r2SCAN+rVV10 predicts that the (01-15) face of rhombohedral CsNO3 [#160] has a surface energy of 0.20 J/m2.

r2SCAN predicts that trigonal Mo4Ga3Al17 [#150] has a density of 4.80 g/cm³, an energy above competing phases of 13 meV/atom, a cohesive energy of 4.08 eV/atom and a states at Fermi level of 0.17 per eV per atom.

PBEsol predicts that MoOs3 [Pmmn] has a density of states within about 0.2 eV of the Fermi level of 0.769 states/eV per atom.

r2SCAN+rVV10 predicts that 237Np Mössbauer spectroscopy of rhombohedral Ba3MnNpS6 [#167] has an isomer shift against NpAl2 (Np) of -3 mm/s.

r2SCAN with HSE06 band edges gives a carbon substitutional on oxygen in triclinic Zr2ON2 [#1] (site 1a at 0.29 0.3 0.82) (remark: further charges may be stable) an emission width at 300 K (electron capture at charge +3) of 0.57 eV.

Measurements on Ca3WO6 (P21/c) find a volume of 12.91 Å³/atom (diffraction). r2SCAN gives monoclinic Ca3WO6 [#12] a volume of 13.1 Å³/atom.

r2SCAN+U predicts that cubic Cs2CrF6 [#225] has a computed least direct gap of 1.27 eV.

HSE06+D3(BJ) predicts that a neutral vacancy on the sulfur sublattice (site 4 of 4) in monoclinic Hf2ZrTaS8 [#10] (24-atom cell, from the pure elements) (remark: doubtful: it includes the strain energy of another functional's geometry) has a formation energy of 3.37 eV.

r2SCAN gives cubic MgHfNi4 [#216] (-2.4% biaxial strain in the (001) plane) a volume of 12.6 Å³/atom.

r2SCAN gives orthorhombic Er2Au [#62] an elastic constant (C44) of 37.8 GPa, an elastic constant (C55) of 14.5 GPa and an elastic constant (C66) of 36.7 GPa.

r2SCAN+rVV10 predicts that LiBaTaS4 [P21/m] has a formation energy of -1.58 eV/atom.

r2SCAN with spin–orbit coupling gives positive charge carriers (holes) in rhombohedral KCd4As3 [#166] (remark: The undoped crystal's own electrons and holes change the coefficient by 10 μV/K or more up to 10¹⁹ per cm³ at 300 K, up to 10²⁰ at 600 K and up to 10²⁰ at 900 K, and the second set's often at heavier doping and lower temperature too. Those values, of which some even have their sign reversed, hang on the gap, and on giving electrons and holes the same relaxation time. r2SCAN usually makes a gap too narrow) a Seebeck coefficient at 900 K (doping 1e+18 per cm³) of -71 μV/K, a Seebeck coefficient at 900 K (doping 1e+19 per cm³) of -59 μV/K, a Seebeck coefficient at 900 K (doping 1e+20 per cm³) of 83 μV/K and a Seebeck coefficient at 900 K (doping 1e+21 per cm³) of 93 μV/K.

r2SCAN predicts that Nb2RuAu [I4/mmm] has a nearest neighbours (Nb–Au) of 2.84 Å and a nearest neighbours (Nb–Ru) of 2.84 Å.

PBEsol gives tetragonal Ba2PdAg3Ga4 [#115] an elastic constant C33 of 81.33 GPa, an elastic constant C44 of 18.25 GPa, a Poisson's ratio (Hill average) of 0.372, a longitudinal speed of sound in a polycrystal of 3.399 km/s, a transverse speed of sound in a polycrystal of 1.533 km/s and an elastic Debye temperature of 183.5 K.

In experiments on TaVO5 (Pnma), the volume is 16.19 Å³/atom (diffraction). r2SCAN predicts that orthorhombic TaVO5 [#62] has a volume of 16.4 Å³/atom.

r2SCAN+U gives Ca3Fe2Si3O12 [Ia-3d] a net magnetic moment of 0.00 μB/atom.

r2SCAN predicts that Ti5Sn [Cmmm] has a lattice constant a of 4.056 Å, a lattice constant b of 13.17 Å, a lattice constant c of 3.997 Å, a density of 5.569 g/cm³ and a mean distance to the nearest neighbour of 2.848 Å.

r2SCAN+U predicts that monoclinic Cu2NiO2 [#15] has an elastic constant (C46) of -8.8 GPa.

r2SCAN predicts that orthorhombic CaSc4O6 [#63] has a shear modulus of 83 GPa and a Young's modulus of 213 GPa.

r2SCAN gives half-Heusler DyPtBi an interband ε2 (3 eV) of 14 and an interband ε2 (5 eV) of 11.

r2SCAN+rVV10 gives monoclinic Y2SnSe4 [#12] an energy above hull of 70 meV/atom, a cohesive energy of 4.91 eV/atom, a density of 4.97 g/cm³ and a formation energy with spin-orbit coupling of -1.628 eV/atom.

r2SCAN predicts that the (112) face of orthorhombic IrZnIn [#62] has a surface energy of 1.21 J/m2.

r2SCAN+rVV10 predicts that amorphous 83SiO2-17CaO (mol%) (remark: a learned potential made the glass) has a harmonic heat capacity (100 K) of 0.275 J/(g K), a harmonic heat capacity (150 K) of 0.425 J/(g K), a harmonic heat capacity (200 K) of 0.547 J/(g K), a harmonic heat capacity (250 K) of 0.649 J/(g K), a harmonic heat capacity (300 K) of 0.733 J/(g K) and a harmonic heat capacity (400 K) of 0.860 J/(g K).

r2SCAN gives orthorhombic FrLiLa2O4 [#63] an energy above hull of 0.0 meV/atom, a density of 6.57 g/cm³ and a formation energy with spin-orbit coupling of -2.898 eV/atom.

r2SCAN gives orthorhombic Sr3Pd2Au2Sn4 [#71] a nearest neighbours (Pd–Sn) of 2.64 Å, a nearest neighbours (Au–Sn) of 2.69 Å, a nearest neighbours (Sr–Pd) of 3.49 Å and a nearest neighbours (Sr–Au) of 3.54 Å.

r2SCAN predicts that tetragonal Y5Pd4Pt [#123] has a permittivity at 633 nm (ε1) of -6.3 and a permittivity at 633 nm (ε2) of 9.3.

PBEsol gives tetragonal Ta2Si [#140] (+3% biaxial strain in the (001) plane) a lowest optical phonon at the zone centre (negative if imaginary) of 105.0 cm⁻¹.

r2SCAN+rVV10 with HSE06 band edges predicts that TaB2(10-11) deposited on In2O3(110) (remark: this method failed a lab check: a barrier's change between two metals on one substrate) has an electron barrier of -0.51 eV and a hole barrier of 3.11 eV.

r2SCAN predicts that orthorhombic BeCdSe2 [#31] has a volume of 22.3 Å³/atom.

r2SCAN+U gives monoclinic V2OF4 [#15] (at 300 K) a cubic forces at classical thermal displacements percent of harmonic of 18, a four phonon percent of heat carrying phonons scattering of 5 and a tunnelling percent of conductivity of 5.

r2SCAN predicts that largely disordered AlHf/ZrO2, with 7 O/nm² at the interface (remark: a learned potential made the glass) has a work function of the parted electrode of 4.109 eV.

HSE06 gives YbNi4Zn [F-43m] (on the lattice of YbNi4Au) a computed band gap of 0.00 eV.